* Mg3O4Zn [P4/mmm, #123]: SevenNet-l3i5 (machine-learned potential) shear modulus (Hill average) 89.24 GPa, Young's modulus (Hill average) 222.9 GPa, energy relative to the R-3m structure -2.45 meV/atom, Poisson's ratio (Hill average) 0.249, longitudinal speed of sound in a polycrystal 7.891 km/s, transverse speed of sound in a polycrystal 4.562 km/s
* LiAu2PS4 [I222]: DFT-HSE06 calculated band gap 2.5 eV
* Mn2(CO3)(SeO3) [P21/m]: r2SCAN+U energy of formation -1.6 eV/atom
* FeLi2NiO4 [I-4m2, #119]: PET-OMat-S (machine-learned potential) volume 9 Å³/atom
* H2PdZr2 [I4/mmm, #139]: isotropic Eliashberg theory in PBEsol superconducting temperature by isotropic Eliashberg theory 2.3 K
* HfO2: monoclinic HfO2 with 1 Ti added, and 1 Hf and 1 O removed, structure dd8de7: PBEsol energy from the start -0.50 eV
* BeCrO4 [I-4, #82]: DFT-r2SCAN Fröhlich coupling α of the holes 3.80, mean energy of the longitudinal polar phonons 107 meV, electronic permittivity behind the polarons 3.12, static permittivity behind the polarons 5.7
* Ta3HfC4 [I4/mmm], on the lattice of Ta3NbC4: DFT-PBEsol density of states within about 0.2 eV of the Fermi level 0.278 states/eV per atom
* BeCsF3 [Pnma, #62]: r2SCAN0 calculated least direct gap 10.23 eV, density 3.65 g/cm³, energy above competing phases -3 meV/atom
* As2CCa3Ti [P-6m2, #187]: DFT-PBE volume 23 Å³/atom
* KSbP2S6 [P21]: DFT-r2SCAN energy given off on taking up O2 5.80 eV per molecule, mass that the first step takes up as O2 3.9 %
* O2TeY2 [I4/mmm, #139]: DFT-PBE net moment 0.0 μB/atom
* Ni3In [Pm-3m]: DFT-r2SCAN largest atomic moment 0.36 μB, magnetisation 0.21 T, size of the spin polarisation at Fermi level 65 %, lead of parallel spins over the best other order 25 meV per magnetic atom
* KO3Br [R3m]: DFT-r2SCAN lattice constant a 5.954 Å, density 3.304 g/cm³, mean distance to the nearest neighbour 1.915 Å, shortest distance from K to its first shell of neighbours 2.880 Å, longest distance from K to its first shell of neighbours 3.040 Å; vs measured: a = 6.011, c = 8.152 Å, density = 3.27 g/cm³
* B4Mn3Mo [Pm, #6]: DFT-r2SCAN density 6.97 g/cm³, energy above competing phases 24 meV/atom, cohesive energy 5.47 eV/atom, states at Fermi level 0.24 per eV per atom
* LiO4ScV [Imma, #74]: r2SCAN+U largest atomic moment 0.78 μB, magnetisation 0.00 T, lead of parallel spins over the best other order -8 meV per magnetic atom
* TlCuHfTe3 [Cmcm]: r2SCAN+rVV10 energy of formation -0.6 eV/atom
* MgIn2SnP4 [I-42m]: r2SCAN+rVV10 volume 25 Å³/atom
* Mn4Ni5Sb4 [P-43m, #215]: DFT-r2SCAN density 7.95 g/cm³, energy above competing phases 47 meV/atom, cohesive energy 3.87 eV/atom, states at Fermi level 0.54 per eV per atom
* Cs7F11V2 [I4/mmm, #139]: r2SCAN+U volume 22 Å³/atom
* EuCr2O4 [P21/m]: r2SCAN+U net moment 0.0 μB/atom
* RbMnF4 [I4/mcm]: DFT-PBE largest atomic moment 3.07 μB, magnetisation 0.00 T, lead of parallel spins over the best other order -10 meV per magnetic atom; vs measured: RbMnF4 (P21/c): ordered moment = 2.97 μB (for Mn, 1.5 K, neutron powder diffraction)
* K2BaSnTe4 [I-42m]: the RPA on the volume (on PBEsol's orbitals) volume by the RPA 36.92 Å³ per atom
* AsCaPd [Pnma, #62]: r2SCAN, from the optical spectrum plasma energy of the free electrons 3.71 eV